First-principles data

scheelite-type CaMoO$_{4}$ by PBEsol → lowest optical phonon at the zone centre (negative if imaginary) 103.0 cm⁻¹, mean linear thermal expansion coefficient at 300 K 12.48 10⁻⁶/K, mean Grüneisen parameter at 300 K 1.246, heat capacity at constant pressure at 300 K 115.08 J/(mol K), entropy at 298.15 K 123.12 J/(mol K); vs experimental value: linear thermal expansion coefficient = 15.9 10⁻⁶/K (scheelite, polycrystal, 298 to 1123 K, dilatometry), Grüneisen parameter = 0.884 (293 K, Hill average from single-crystal elastic constants), heat capacity = 114.2 J/(mol K) (296.43 K), standard entropy = 29.3 cal/(mol K) (298 K)
CuAu-type CuInS$_{2}$ by PBEsol → lowest optical phonon at the zone centre (negative if imaginary) 65.30 cm⁻¹, mean linear thermal expansion coefficient at 300 K 6.942 10⁻⁶/K, mean Grüneisen parameter at 300 K 0.872, heat capacity at constant pressure at 300 K 91.92 J/(mol K), entropy at 298.15 K 132.32 J/(mol K)
AgAu (space group Pmma, orthorhombic) by PBEsol → lowest optical phonon at the zone centre (negative if imaginary) 54.28 cm⁻¹, mean linear thermal expansion coefficient at 300 K 15.34 10⁻⁶/K, mean Grüneisen parameter at 300 K 2.748, heat capacity at constant pressure at 300 K 51.00 J/(mol K), entropy at 298.15 K 88.30 J/(mol K); vs experimental value: Au0.5Ag0.5 (alloy, Fm-3m): linear thermal expansion coefficient = 16.4 10⁻⁶/K (273 to 373 K, weighing in water at several temperatures)
MgCrO$_{4}$ (space group Cmcm, orthorhombic) by PET-OMAD-S (machine-learned potential) → lowest optical phonon at the zone centre (negative if imaginary) 125.2 cm⁻¹, mean linear thermal expansion coefficient at 300 K 12.76 10⁻⁶/K, mean Grüneisen parameter at 300 K 0.947, heat capacity at constant pressure at 300 K 108.30 J/(mol K), entropy at 298.15 K 105.78 J/(mol K)
FeB-type HfB (space group Pnma, orthorhombic) by PET-OMAD-S (machine-learned potential) → lowest optical phonon at the zone centre (negative if imaginary) 123.9 cm⁻¹, mean linear thermal expansion coefficient at 300 K 6.503 10⁻⁶/K, mean Grüneisen parameter at 300 K 1.318, heat capacity at constant pressure at 300 K 39.94 J/(mol K), entropy at 298.15 K 45.30 J/(mol K)
GaAl$_{2}$SbAs$_{2}$ (space group Imm2, orthorhombic) by PBEsol → lowest optical phonon at the zone centre (negative if imaginary) 66.92 cm⁻¹, mean linear thermal expansion coefficient at 300 K 4.638 10⁻⁶/K, mean Grüneisen parameter at 300 K 0.589, heat capacity at constant pressure at 300 K 136.68 J/(mol K), entropy at 298.15 K 188.88 J/(mol K)
ScYAuAg (space group F$\bar{4}$3m, cubic) by r2SCAN → lowest optical phonon at the zone centre (negative if imaginary) 51.60 cm⁻¹, mean linear thermal expansion coefficient at 300 K 14.89 10⁻⁶/K, mean Grüneisen parameter at 300 K 2.164, heat capacity at constant pressure at 300 K 101.96 J/(mol K), entropy at 298.15 K 191.60 J/(mol K)
hcp Ca (space group P63/mmc) by LDA → lowest optical phonon at the zone centre (negative if imaginary) 70.11 cm⁻¹, mean linear thermal expansion coefficient at 300 K 18.45 10⁻⁶/K, thermal expansion coefficient across the c axis at 300 K 18.13 10⁻⁶/K, thermal expansion coefficient along the c axis at 300 K 19.10 10⁻⁶/K, mean Grüneisen parameter at 300 K 0.991, heat capacity at constant pressure at 300 K 25.59 J/(mol K); vs experimental value: Ca (Fm-3m): linear thermal expansion coefficient = 22 10⁻⁶/K (below 300 C), linear thermal expansion coefficient = 22.3 10⁻⁶/K (298 K, CRC Handbook value), linear thermal expansion coefficient = 21.6 10⁻⁶/K (273 to 294 K), heat capacity = 25 J/(mol K) (273 to 373 K, mean over range); Ca (fcc, Fm-3m): Grüneisen parameter = 1.09
PbSi$_{3}$ (space group Fmm2, orthorhombic) by r2SCAN → lowest optical phonon at the zone centre (negative if imaginary) 85.28 cm⁻¹, mean linear thermal expansion coefficient at 300 K 3.774 10⁻⁶/K, mean Grüneisen parameter at 300 K 0.508, heat capacity at constant pressure at 300 K 86.64 J/(mol K), entropy at 298.15 K 115.64 J/(mol K)
Pd$_{2}$AuAl (space group P4/mmm, tetragonal) by r2SCAN → lowest optical phonon at the zone centre (negative if imaginary) 85.08 cm⁻¹, mean linear thermal expansion coefficient at 300 K 12.41 10⁻⁶/K, mean Grüneisen parameter at 300 K 2.390, heat capacity at constant pressure at 300 K 97.36 J/(mol K), entropy at 298.15 K 144.84 J/(mol K)
Hf$_{2}$N$_{2}$O (space group I4/mmm, tetragonal) by PBEsol → lowest optical phonon at the zone centre (negative if imaginary) 170.7 cm⁻¹, mean linear thermal expansion coefficient at 300 K 0.518 10⁻⁶/K, mean Grüneisen parameter at 300 K 0.144, heat capacity at constant pressure at 300 K 93.45 J/(mol K), entropy at 298.15 K 104.75 J/(mol K)
Y$_{3}$PbC (space group Pm$\bar{3}$m, cubic) by PBEsol → lowest optical phonon at the zone centre (negative if imaginary) 89.76 cm⁻¹, mean linear thermal expansion coefficient at 300 K 8.780 10⁻⁶/K, mean Grüneisen parameter at 300 K 1.334, heat capacity at constant pressure at 300 K 116.60 J/(mol K), entropy at 298.15 K 173.60 J/(mol K)
NiNbAl$_{2}$ (space group P4/mmm, tetragonal) by r2SCAN → lowest optical phonon at the zone centre (negative if imaginary) 142.2 cm⁻¹, mean linear thermal expansion coefficient at 300 K 9.890 10⁻⁶/K, mean Grüneisen parameter at 300 K 1.812, heat capacity at constant pressure at 300 K 92.08 J/(mol K), entropy at 298.15 K 106.52 J/(mol K)
cristobalite-type BPO4 (space group I-4), at 4 GPa by PBEsol → lowest optical phonon at the zone centre (negative if imaginary) 247.4 cm⁻¹, mean linear thermal expansion coefficient at 300 K 6.347 10⁻⁶/K, mean Grüneisen parameter at 300 K 0.572, heat capacity at constant pressure at 300 K 78.06 J/(mol K), entropy at 298.15 K 61.56 J/(mol K); vs experimental value: BPO4 (I-4) at ambient pressure: linear thermal expansion coefficient = 9.4 10⁻⁶/K (powder, 298 to 1173 K, high-temperature X-ray diffraction)
PtNiSi$_{4}$ (space group R$\bar{3}$m, rhombohedral) by r2SCAN → lowest optical phonon at the zone centre (negative if imaginary) 75.78 cm⁻¹, mean linear thermal expansion coefficient at 300 K 8.578 10⁻⁶/K, mean Grüneisen parameter at 300 K 1.656, heat capacity at constant pressure at 300 K 134.16 J/(mol K), entropy at 298.15 K 155.28 J/(mol K)
hcp Ir by PET-OMAD-S (machine-learned potential) → lowest optical phonon at the zone centre (negative if imaginary) 126.9 cm⁻¹, mean linear thermal expansion coefficient at 300 K 8.138 10⁻⁶/K, thermal expansion coefficient across the c axis at 300 K 8.596 10⁻⁶/K, thermal expansion coefficient along the c axis at 300 K 7.222 10⁻⁶/K, mean Grüneisen parameter at 300 K 3.113, heat capacity at constant pressure at 300 K 24.49 J/(mol K); vs experimental value: Ir (Fm-3m): linear thermal expansion coefficient = 6.8 10⁻⁶/K (approximate design value); Ir (close-packed, Fm-3m): Grüneisen parameter = 2.4; Ir (fcc, Fm-3m): linear thermal expansion coefficient = 6.4 10⁻⁶/K, linear thermal expansion coefficient = 6.5 10⁻⁶/K (293 to 373 K), heat capacity = 25.9 J/(mol K) (298 K)
Lu4O (space group Pm-3m) by PBEsol → lowest optical phonon at the zone centre (negative if imaginary) 108.8 cm⁻¹, mean linear thermal expansion coefficient at 300 K 14.30 10⁻⁶/K, mean Grüneisen parameter at 300 K 1.637, heat capacity at constant pressure at 300 K 125.50 J/(mol K), entropy at 298.15 K 207.90 J/(mol K)
ordered W$_{0.5}$Mo$_{0.5}$ (space group Cmmm, orthorhombic) by PET-OMAD-S (machine-learned potential) → lowest optical phonon at the zone centre (negative if imaginary) 151.8 cm⁻¹, mean linear thermal expansion coefficient at 300 K 5.202 10⁻⁶/K, mean Grüneisen parameter at 300 K 1.728, heat capacity at constant pressure at 300 K 23.68 J/(mol K), entropy at 298.15 K 31.34 J/(mol K)
Ti$_{2}$Al (space group P6$_{3}$/mmc, hexagonal) by PBEsol → lowest optical phonon at the zone centre (negative if imaginary) 125.0 cm⁻¹, mean linear thermal expansion coefficient at 300 K 8.829 10⁻⁶/K, mean Grüneisen parameter at 300 K 1.347, heat capacity at constant pressure at 300 K 70.08 J/(mol K), entropy at 298.15 K 79.41 J/(mol K)
Cu2HgSnTe4 (space group I-42m, #121) by PBEsol → lowest optical phonon at the zone centre (negative if imaginary) 37.20 cm⁻¹, mean linear thermal expansion coefficient at 300 K 7.663 10⁻⁶/K, mean Grüneisen parameter at 300 K 0.863, heat capacity at constant pressure at 300 K 194.96 J/(mol K), entropy at 298.15 K 360.00 J/(mol K)
Hf$_{3}$SiO$_{8}$ (space group P$\bar{4}$3m, cubic) by r2SCAN → lowest optical phonon at the zone centre (negative if imaginary) 87.05 cm⁻¹, mean linear thermal expansion coefficient at 300 K 5.728 10⁻⁶/K, mean Grüneisen parameter at 300 K 1.588, heat capacity at constant pressure at 300 K 211.3 J/(mol K), entropy at 298.15 K 197.8 J/(mol K)
Ba2TiTaO6 (space group Fm-3m) by PET-OMAD-S (machine-learned potential) → lowest optical phonon at the zone centre (negative if imaginary) 120.2 cm⁻¹, mean linear thermal expansion coefficient at 300 K 8.182 10⁻⁶/K, mean Grüneisen parameter at 300 K 1.603, heat capacity at constant pressure at 300 K 206.3 J/(mol K), entropy at 298.15 K 218.4 J/(mol K)
Sc$_{3}$S (space group Cmcm, orthorhombic) by PET-OMAD-S (machine-learned potential) → lowest optical phonon at the zone centre (negative if imaginary) 119.7 cm⁻¹, mean linear thermal expansion coefficient at 300 K 12.11 10⁻⁶/K, mean Grüneisen parameter at 300 K 1.342, heat capacity at constant pressure at 300 K 93.52 J/(mol K), entropy at 298.15 K 114.72 J/(mol K)
ordered Sc$_{0.5}$Al$_{0.5}$N (space group C2/m, monoclinic) by PET-OMAD-S (machine-learned potential) → lowest optical phonon at the zone centre (negative if imaginary) 212.3 cm⁻¹, mean linear thermal expansion coefficient at 300 K 6.341 10⁻⁶/K, mean Grüneisen parameter at 300 K 1.349, heat capacity at constant pressure at 300 K 35.22 J/(mol K), entropy at 298.15 K 26.98 J/(mol K)
Ba$_{3}$Sr$_{3}$As$_{4}$P$_{2}$ (space group P$\bar{6}$2m, hexagonal) by r2SCAN → lowest optical phonon at the zone centre (negative if imaginary) 77.57 cm⁻¹, mean linear thermal expansion coefficient at 300 K 11.93 10⁻⁶/K, mean Grüneisen parameter at 300 K 1.194, heat capacity at constant pressure at 300 K 292.1 J/(mol K), entropy at 298.15 K 483.8 J/(mol K)
A15 Mo$_{3}$Al (space group Pm$\bar{3}$n, cubic) by PET-OMAD-S (machine-learned potential) → lowest optical phonon at the zone centre (negative if imaginary) 164.1 cm⁻¹, mean linear thermal expansion coefficient at 300 K 6.076 10⁻⁶/K, mean Grüneisen parameter at 300 K 1.662, heat capacity at constant pressure at 300 K 90.12 J/(mol K), entropy at 298.15 K 99.52 J/(mol K); vs experimental value: linear thermal expansion coefficient = 8 10⁻⁶/K (approximate)
SnPbGe$_{2}$ (space group P$\bar{4}$m2, tetragonal) by PET-OMAD-S (machine-learned potential) → lowest optical phonon at the zone centre (negative if imaginary) 20.81 cm⁻¹, mean linear thermal expansion coefficient at 300 K 3.304 10⁻⁶/K, mean Grüneisen parameter at 300 K 0.326, heat capacity at constant pressure at 300 K 96.12 J/(mol K), entropy at 298.15 K 178.72 J/(mol K)
WMo$_{2}$Pt (space group P4/mmm, tetragonal) by PBEsol → lowest optical phonon at the zone centre (negative if imaginary) 126.7 cm⁻¹, mean linear thermal expansion coefficient at 300 K 6.940 10⁻⁶/K, mean Grüneisen parameter at 300 K 2.355, heat capacity at constant pressure at 300 K 98.80 J/(mol K), entropy at 298.15 K 142.56 J/(mol K)
HfRuSi (space group Pnma, orthorhombic) by r2SCAN → lowest optical phonon at the zone centre (negative if imaginary) 94.75 cm⁻¹, mean linear thermal expansion coefficient at 300 K 6.073 10⁻⁶/K, mean Grüneisen parameter at 300 K 1.574, heat capacity at constant pressure at 300 K 68.52 J/(mol K), entropy at 298.15 K 87.78 J/(mol K)
ordered Si$_{0.5}$Sn$_{0.5}$O$_{2}$ (space group P2$_{1}$/c, monoclinic) by PET-OMAD-S (machine-learned potential) → lowest optical phonon at the zone centre (negative if imaginary) 136.6 cm⁻¹, mean linear thermal expansion coefficient at 300 K 5.573 10⁻⁶/K, mean Grüneisen parameter at 300 K 1.242, heat capacity at constant pressure at 300 K 51.00 J/(mol K), entropy at 298.15 K 41.58 J/(mol K)
MgPt$_{2}$Al (space group P4/mmm, tetragonal) by PBEsol → lowest optical phonon at the zone centre (negative if imaginary) 88.49 cm⁻¹, mean linear thermal expansion coefficient at 300 K 11.09 10⁻⁶/K, mean Grüneisen parameter at 300 K 2.220, heat capacity at constant pressure at 300 K 94.20 J/(mol K), entropy at 298.15 K 128.20 J/(mol K)
MgCu2GeTe4 (space group I-42m) by r2SCAN → lowest optical phonon at the zone centre (negative if imaginary) 49.71 cm⁻¹, mean linear thermal expansion coefficient at 300 K 8.807 10⁻⁶/K, mean Grüneisen parameter at 300 K 0.950, heat capacity at constant pressure at 300 K 192.48 J/(mol K), entropy at 298.15 K 321.76 J/(mol K)